{"compound": "HfTaMoO6", "space_group": "P-31c", "system": "at 600 K", "method": "r2SCAN+U", "lattice thermal conductivity [W/mK]": 5.4, "isotope-pure lattice thermal conductivity (LTC) [W/mK]": 5.5, "lattice thermal conductivity including grain-boundary scattering (100 nm grains) [W/mK]": 3.7, "phonon thermal diffusivity Dph [mm²/s]": 1.7, "CV per unit volume [MJ/(m³ K)]": 3.17, "heat-capacity-weighted anharmonic phonon linewidth as a percentage of frequency": 4.2}
{"compound": "BaY3F11", "space_group": "Pmma", "method": "DFT (r2SCAN)", "density of states effective mass for electrons [m₀]": 0.67, "conduction band effective density of states Nc at room temperature [cm^-3]": 1.4e+19, "CB1–CB2 separation [eV]": 0.31, "effective mass (holes) [m₀]": 8.2, "density-of-states mass md* for holes [m₀]": 17, "300 K effective density of valence-band states NV [cm^-3]": 1.8e+21}
{"compound": "CdY2PbO6", "space_group": "R3", "method": "DFT-PBEsol", "mean atomic volume [A^3/atom]": 14.2}
{"compound": "ZnO", "space_group": "P42/mnm", "method": "DFT (r2SCAN)", "O NQCC (absolute value) [MHz]": 0.839, "highest pure quadrupole resonance frequency of oxygen [MHz]": 0.236}
{"compound": "FrCuCl4", "space_group": "C2/c", "method": "r2SCAN+rVV10", "mean atomic volume [A^3/atom]": 29.0}
{"compound": "C16H14N4O2S", "space_group": "P-1", "method": "hybrid DFT (HSE06)", "calculated E_gap [eV]": 3.57}
{"compound": "CaZnSn", "space_group": "Pnma", "method": "DFT (r2SCAN)", "imaginary part of the interband dielectric function at 0.5 eV": 11, "imaginary part of the interband dielectric function at 0.75 eV": 6.8, "imaginary part of the interband dielectric function at 1 eV": 9.0, "imaginary part of the interband dielectric function at 1.25 eV": 23, "imaginary part of the interband dielectric function at 1.5 eV": 25, "imaginary part of the interband dielectric function at 2 eV": 27}
{"compound": "Fe2Ni7", "space_group": "P-62m", "method": "DFT (r2SCAN)", "imaginary part of the interband dielectric function at 3 eV": 14, "imaginary part of the interband dielectric function at 5 eV": 5.3}
{"compound": "Ti4CrGa3", "space_group": "I4/mcm", "system": "double counting: fixed, bands: pbesol, kelvin: 600", "method": "PBEsol+DMFT at 600 K with a fixed double counting", "magnetic-ion contribution to the states at the poorer edge of the DMFT gap (0 if there is no gap or a wide band sets it) [%]": 0.00}
{"compound": "HgCd3Te4", "space_group": "I-42m", "method": "Boltzmann equation in r2SCAN+rVV10", "coherence fraction κC/(κP + κC) at room temperature from r2SCAN BTE calculations [%]": 8.10, "κL anisotropy (max/min) at room temperature from the r²SCAN phonon BTE": 1.01, "minimum over directions of the lattice thermal conductivity κl at room temperature from r2SCAN Boltzmann transport [W/mK]": 1.23, "⟨Γ/ω⟩ (phonon BTE, r2SCAN, 300 K) [%]": 4.32, "r²SCAN+rVV10 κl,avg at room temperature [W/mK]": 1.24}
{"compound": "Sr5Bi2O2", "space_group": "P4/mmm", "system": "(001) surface, ending in half a plane of Bi over 2 Sr", "method": "r2SCAN+rVV10", "change in distance of the outermost Bi atoms from the slab midplane on relaxation [Å]": -0.06}
{"compound": "wolframite-type InVO4", "space_group": "P2/c", "system": "N on O's site, site 4g at 0.25 0.12 0.61, in the growth that favours it most", "method": "r2SCAN with HSE06 band edges", "defect formation energy at mid-gap [eV]": 3.35}
{"compound": "C26H32N2O13", "space_group": "C2", "method": "r2SCAN+rVV10 shifted to the HSE06 gap", "n(0)": 1.65, "ε∞": 2.71, "real part of the complex refractive index at 589 nm": 1.67, "optical birefringence (λ → ∞)": 0.069, "birefringence Δn at 589 nm": 0.084, "reciprocal dispersive power": 31}
{"compound": "Ti4TaNb", "space_group": "P-1", "method": "DFT (r2SCAN)", "mean atomic volume [A^3/atom]": 17.5}
{"compound": "K(UO2)2(C2O4)2(OH)·2H2O", "space_group": "P21/m", "method": "r2SCAN+U", "valence-band separation Ev1 − Ev2 [eV]": 0.00}
{"compound": "tetragonal spinel zinc manganite", "method": "vdW-DF-cx", "mean atomic volume [A^3/atom]": 10.7, "expt.": "volume = 10.80 Å³/atom (diffraction)"}
{"compound": "Ni5IrZn2", "space_group": "P-1", "method": "DFT (r2SCAN)", "saturation magnetization [T]": 0.37, "spin polarization at EF [%]": -54}
{"compound": "ZrTaC2", "space_group": "R-3m", "system": "neutral B in an interstitial position (B_i), 32-atom supercell, elemental reference states", "method": "PET-OMAD-S (machine-learned potential)", "formation energy E_f [eV]": 2.59}
{"compound": "HgBe2Te3", "space_group": "Cc", "method": "Boltzmann equation in r2SCAN", "coherence fraction κC/(κP + κC) at room temperature from r2SCAN BTE calculations [%]": 3.54, "κL anisotropy (max/min) at room temperature from the r²SCAN phonon BTE": 1.12, "minimum over directions of the lattice thermal conductivity κl at room temperature from r2SCAN Boltzmann transport [W/mK]": 2.77, "⟨Γ/ω⟩ (phonon BTE, r2SCAN, 300 K) [%]": 1.37, "BTE-calculated mean phonon thermal conductivity κph at room temperature using the r²SCAN functional [W/mK]": 2.90}
{"compound": "Hf4CuZnN2", "space_group": "P-6m2", "method": "PET-MAD-S 1.6 (machine-learned potential)", "E_f [eV per atom]": -0.98}
{"compound": "SbTeSe3", "space_group": "P21/m", "system": "at 1.5 GPa", "method": "OFR2", "remark": "doubtful: the cell's symmetry or starting geometry may have kept it from a lower structure", "reflectivity at 589 nm [%]": 43.38, "real part of the complex refractive index at 589 nm": 3.094, "optical constant k at λ = 589 nm": 2.257, "real part of the complex refractive index at 193 nm": 1.107, "optical constant k at λ = 193 nm": 1.582}
{"compound": "SrCaLaBiO6", "space_group": "Pc", "system": "electrons", "method": "r2SCAN + SOC", "Seebeck coefficient S at room temperature and doping concentration 1e+18 cm⁻³ [μV K⁻¹]": -498, "Seebeck coefficient S at room temperature and doping concentration 1e+19 cm⁻³ [μV K⁻¹]": -305, "Seebeck coefficient S at room temperature and doping concentration 1e+20 cm⁻³ [μV K⁻¹]": -149, "Seebeck coefficient S at room temperature and doping concentration 1e+21 cm⁻³ [μV K⁻¹]": -61}
{"compound": "Cd5OS4", "space_group": "I-4m2", "system": "F on O's site", "method": "DD-RSH-CAM", "(+/0) defect level above the top of the valence band [eV]": 2.25, "(+/0) defect level below the bottom of the conduction band [eV]": 0.02}
{"compound": "MgHfN2", "space_group": "I41/amd", "method": "DFT (r2SCAN)", "density [g/cc]": 8.60, "energy relative to competing phases [meV/atom]": -159}
{"compound": "SrYAuTe3", "space_group": "P21/m", "method": "hybrid DFT (HSE06)", "calculated E_gap [eV]": 0.91}
{"compound": "K2MnHf2Se6", "space_group": "C2/m", "method": "r2SCAN+rVV10", "centre of gravity of the occupied Se 4p states with respect to the top of the valence band [eV]": -2.50}
{"compound": "BaVN3", "space_group": "Cmcm", "method": "DFT-PBEsol", "lowest zone-center optical phonon frequency (negative if imaginary) [cm-1]": -375.8}
{"compound": "La4Bi2AsTe", "space_group": "P2/m", "method": "r2SCAN+rVV10", "remark": "metallic, and in good metals electrons carry most of the heat", "bulk modulus divided by modulus of rigidity": 1.76, "P-wave velocity VP [km s⁻¹]": 3.81, "transverse speed of sound [km s⁻¹]": 2.17, "Debye velocity [km s⁻¹]": 2.41, "T_Debye [K]": 222, "minimum lattice thermal conductivity [W/mK]": 0.43}
{"compound": "Mn2CoGa3", "space_group": "P4/mmm", "method": "DFT (r2SCAN)", "largest atom-resolved magnetic moment [μB]": 3.39, "saturation magnetization [T]": 0.00, "abs(P(EF)) [%]": 0.00, "energy of the lowest non-ferromagnetic order relative to the ferromagnetic state [meV per magnetic atom]": -35}
{"compound": "hexagonal Zn (0001) on an orthorhombic Cs2P3 (111) substrate", "method": "r2SCAN+rVV10", "remark": "this method failed a lab check: work of separation", "work of separation W_sep [J m-2]": 0.49}
{"compound": "PdV4Se8", "space_group": "F-43m", "method": "DFT (r2SCAN)", "Pd 4d contribution to N(EF) in states per eV per Pd atom": 1.57, "V 3d contribution to N(EF) in states per eV per V atom": 0.72, "Se 4p contribution to N(EF) in states per eV per Se atom": 0.38}
{"compound": "YAl2", "space_group": "Fd-3m", "method": "rVV10", "aggregate shear modulus [GPa]": 62.6, "aggregate Young's modulus [GPa]": 150, "polycrystalline Poisson's ratio ν": 0.195, "elastic stiffness coefficient c11 [GPa]": 176, "elastic stiffness coefficient c12 [GPa]": 34.8, "elastic stiffness coefficient c13 [GPa]": 34.8, "expt.": "C11 = 171 GPa"}